Calculated properties

Al3 Ca2 Mg1 in R-3m, no. 166 (pH: 7) was studied in a Pourbaix diagram (r2SCAN, with tabulated energies of ions and oxides), where its ΔG_pbx (pH 7, 0 V) equals 4.46 eV per atom and its proportion of atoms other than O and H forming aqueous or gaseous species at 0 V and pH 7 equals 50 %.